{"formula": "Na3Y3I4Br8", "sg": "P2/m", "xc": "DFT-PBE", "volume [Å³/atom]": 53}
{"formula": "AlB2-type LuB₂", "xc": "DFT (r2SCAN)", "volume [Å³/atom]": 11, "experiment": "volume 11.26 Å³/atom (diffraction)"}
{"formula": "Cs3NaSe2", "sg": "Cmcm", "xc": "DFT (r2SCAN)", "volume [Å³/atom]": 45}
{"formula": "zinc-blende InP", "sg": "F-43m", "case": "-2% biaxial strain in the (110) plane", "xc": "vdW-DF-cx", "volume [Å³/atom]": 25, "experiment": "unstrained InP (F-43m): volume 25.03 Å³/atom (diffraction)"}
{"formula": "Co₅Fe₃B₂", "sg": "P4/mbm, tetragonal", "xc": "DFT (r2SCAN)", "volume [Å³/atom]": 10}
{"formula": "NiAcSi₂", "sg": "Cmcm, orthorhombic", "xc": "DFT (r2SCAN)", "volume [Å³/atom]": 19}
{"formula": "CoLiRb₂F₆", "sg": "P6₃mc, hexagonal", "xc": "r²SCAN+U", "volume [Å³/atom]": 14}
{"formula": "CsLaPt4", "sg": "R-3m", "xc": "r²SCAN+rVV10", "volume [Å³/atom]": 21}